First-principles data

At the r2SCAN level, La<sub>4</sub>Fe<sub>3</sub>O<sub>12</sub> (space group #2) shows a ρ<sub>calc</sub> of 6.48 g/cm3, an E<sub>hull</sub> (compound itself excluded from the hull) of -24 meV/atom and a cohesive energy of 6.08 eV/atom.
According to HSE06, KZnAs (space group #194) has a calculated E<sub>g</sub> (direct) of 1.16 eV.
According to r2SCAN, RbSi<sub>3</sub>As<sub>3</sub> (space group #12) (nonmagnetic calculation) has a ρ<sub>calc</sub> of 3.23 g/cm3 and a cohesive energy of 3.64 eV/atom.
According to SevenNet-l3i5+D3(BJ) (machine-learned potential), NaCl-type strontium oxide has a V/N of 17.2 A^3/atom. Experiment gives it a volume of 14.99 Å³/atom (diffraction).
According to r2SCAN, RbFe(SO<sub>4</sub>)<sub>2</sub> (space group #12) has a magnetic moment of 0.00 Bohr magnetons per atom.
At the r2SCAN level, Ni<sub>3</sub>Bi<sub>2</sub>S<sub>2</sub> (space group #166) shows a magnetic moment of 0.00 Bohr magnetons per atom.
At the r²SCAN+rVV10 level, MnNiRuGa (space group #216) shows a magnetic moment of 1.03 Bohr magnetons per atom.
According to PET-OMAD-S (machine-learned potential), Na<sub>5</sub>Mg (space group #189) has a G<sub>Hill</sub> of 4.01 GPa, a VRH-averaged elastic modulus E of 10.64 GPa, a largest normal-mode wavenumber at the simulation cell's Brillouin-zone center of 151.7 cm^-1, an alloy formation energy referenced to the P63/mmc phases of sodium and magnesium of 57.79 meV/atom, a ν<sub>H</sub> of 0.326 and an aggregate compressional wave velocity V<sub>P</sub> of 3.646 km/s.
At the r2SCAN level, SrRh<sub>2</sub>P<sub>2</sub> (space group #139) shows an enthalpy of formation of -1.05 eV/atom.
According to r²SCAN+rVV10, NaPH2S4 (space group Fdd2) has a pressure coefficient of the mean refractive index of 80.56 10⁻³ per GPa, a largest stress-optical coefficient of 51.2 per TPa, a maximum M<sub>2</sub> (longitudinal acoustic mode) of 151.22 10⁻¹⁵ s³/kg and a max. Brillouin FOM (n⁷p²/ρv) of 2613.2 10⁻⁹ m² s/kg.
At the r²SCAN+rVV10 level, Ba2CdTe3 (space group Pnma) shows a m*<sub>DOS</sub>,e of 0.54 mₑ, an effective electron mass m<sub>n</sub>* in the direction of lowest mass of 0.24 mₑ, a largest principal value of the conduction-band effective mass tensor of 1.38 mₑ, a splitting between the lowest and next conduction bands at the conduction band minimum of 0.11 eV, a DOS effective mass m<sub>d</sub>* for holes of 1.06 mₑ and a m<sub>h</sub>* along the lightest direction of 0.62 mₑ.
According to optB86b-vdW, TlGeI<sub>3</sub> (space group #160) has a ρ<sub>calc</sub> of 5.30 g/cm3 and an E<sub>hull</sub> (compound itself excluded from the hull) of 86 meV/atom.
At the r2SCAN level, Ti<sub>4</sub>AlCO<sub>2</sub> (space group #194) shows a ρ<sub>calc</sub> of 4.75 g/cm3, an E<sub>hull</sub> (compound itself excluded from the hull) of 59 meV/atom, a cohesive energy of 6.21 eV/atom and a density of states at the Fermi level of 0.54 per eV per atom.
At the PBEsol level, C15 ScAl2 (space group Fd-3m) shows a V/N of 17.8 A^3/atom.
At the r²SCAN+rVV10 level, rubidium cadmium chloride (RbCdCl<sub>3</sub>) (space group #123) shows a ρ<sub>calc</sub> of 3.81 g/cm3 and a cohesive energy of 3.00 eV/atom.
According to r2SCAN, LuMnSi2 (space group Cmcm) has a modulus of elasticity in shear of 75 GPa and a modulus of elasticity of 188 GPa.